| Compound | Symmetry | System | Method | Remark | Result | experiment |
|---|---|---|---|---|---|---|
| Fe1 V5 | P4/mmm | - | MACE-MPA-0 (machine-learned potential) | without LO-TO splitting | highest phonon wavenumber at q = 0 (without LO–TO splitting) 295 cm⁻¹ | - |
| Ba2PmPaS6 | P21/c | - | r2SCAN+rVV10 | 4f levels left out | computed smallest direct band-gap energy E$_{g}$,dir 2.31 eV; computed band gap including spin-orbit coupling 2.04 eV; computed minimum vertical band gap in the presence of SOC 2.07 eV | - |
| Li2MnTeO6 | R3 | - | r2SCAN+U | - | compression modulus 157 GPa | - |
| Cd2 Fe9 Zn1 | Cmmm | - | HSE06 | - | electronic DOS in a window of about ±0.4 eV centered on the Fermi energy 0.415 states/eV per atom; near-E$_{F}$ spin polarization -49.40 %; highest spin magnetic moment among all atomic sites 3.062 μ_B | - |
| In1 Pd4 Si1 | Pnma | - | r2SCAN | - | mean atoms-in-molecules (AIM) basin volume for Pd 17.0 Å^3; mean atoms-in-molecules (AIM) basin volume for In 16.1 Å^3; mean atoms-in-molecules (AIM) basin volume for Si 9.9 Å^3 | - |
| In2AlAs2Sb | I-4m2 | - | r2SCAN | - | electron effective mass 0.04 mₑ | - |
| Cu1 Mn2 Sb3 | P$\bar{4}$m2 | - | r2SCAN | - | density of states at the Fermi level 0.52 per eV per atom | - |
| Au1 La1 O1 | R$\bar{3}$m | - | LDA | - | electron effective mass 0.70 mₑ | - |
| Ag3 In1 La3 | P$\bar{1}$ | - | HSE06 | doubtful: it includes the strain energy of another functional's geometry | formation energy -0.32 eV/atom | - |
| Ce1 Rh1 | Cmcm | - | r2SCAN | One compound that might be among its lowest competing phases, Ce5Rh4 (from the Materials Project, space group Pnma, with 36 atoms in its primitive cell), went uncalculated, so the energy above the hull may be too low | hull distance 0.0 meV per atom | - |
| Co2 Si2 Tm1 | I4/mmm | - | r2SCAN | - | 5d-projected electron count per Tm site in the occupied bands 2.3; occupied Tm 5d band center relative to the Fermi level -3.27 eV; 3d-projected electron count per Co site in the occupied bands 8.0; occupied Co 3d band center relative to the Fermi level -2.21 eV; 3p-projected electron count per Si site in the occupied bands 3.0; occupied Si 3p band center relative to the Fermi level -3.90 eV | - |
| Cu1 Fe2 Li3 O6 | C2/m | - | HSE06 | - | computed smallest direct band-gap energy E$_{g}$,dir 2.29 eV | - |
| Ag1 Cs2 F6 Pb1 | Fm$\bar{3}$m | - | r2SCAN | - | unscreened Drude plasma frequency ħω_p 2.27 eV; ħω of the lowest plasmon 1.81 eV; interband absorption edge 0.71 eV; width of the transparent region above the plasmon frequency 2.79 eV; total solar absorptance of an opaque surface 63 %; daylight transmittance of a 10 nm film 99 % | - |
| CdIn4Sb4Se | R3m | electrons | HSE06 + SOC | - | Seebeck coefficient at 600 K and a carrier concentration of 1e+18 cm⁻³ -121 μV K⁻¹; Seebeck coefficient at 600 K and a carrier concentration of 1e+19 cm⁻³ -77 μV K⁻¹ | - |
| CrB-type zirconium monosilicide | - | - | HSEsol | - | computed E$_{gap}$ 0.00 eV | ZrSi (phase not stated): band gap 0 eV (metallic, no gap) |
| Mn4 Sn1 Te8 | R$\bar{3}$m | - | r2SCAN+rVV10 | - | density of states at the Fermi level 0.41 per eV per atom | - |
| Ba6 Pd1 Rh2 | P$\bar{3}$1m | - | r2SCAN | - | main component V$_{zz}$ of the EFG tensor at Pd 0.56 ×10²¹ V/m²; Pd-site field-gradient asymmetry parameter 0.00; absolute value of eQV_zz/h at the palladium nucleus 8.98 MHz; highest Pd NQR frequency 2.69 MHz | - |
| Au3 Ba2 Si1 | Pmm2 | - | HSE06 | - | volume 28.2 Å^3/atom | - |
| ZnGa$_{2}$O$_{4}$(110) on top of cubic GeTe(110), fit 2 | - | - | r2SCAN+rVV10 | - | ideal work of separation 0.954 J/m2; minimum atom–atom distance between film and substrate 1.86 Å; interface dipole Δ 0.0810 eV | - |
| Cu6 S2 Se1 | I4/mmm | - | PBEsol+U | - | softest optical mode frequency at q = 0 (negative if unstable) 35.13 cm⁻¹ | - |
| PdCu | R-3m | - | SCAN | - | electronic DOS in a window of about ±0.2 eV centered on the Fermi energy 0.446 states/eV per atom; Fermi velocity averaged over the Fermi surface 6.614 10⁵ m/s; energy relative to the CsCl-type phase 33.46 meV per atom | - |
| ordered BeTe$_{0.5}$Se$_{0.5}$ | P$\bar{4}$m2 | - | r2SCAN shifted to the HSE06 gap | - | long-wavelength refractive index 2.50; optical dielectric constant 6.24; refractive index at 589 nm 2.61; long-wavelength refractive-index anisotropy 0.007; Δn at 589 nm 0.011; direct-transition absorption onset at α = 1 × 10⁴ cm⁻¹ 3.71 eV | - |
| (001) B1 Li1 Si2 surface | P4$_{2}$/nmc | - | r2SCAN | - | γ$_{surf}$ 1.56 J/m2 | - |
| Ba2 Ge4 Rh5 | Fmmm | neutral Rh monovacancy (V$_{Rh}$) (site 1 of 3), 33-atom cell, from the pure elements | PET-OMat-S (machine-learned potential) | - | energy of formation 1.60 eV | - |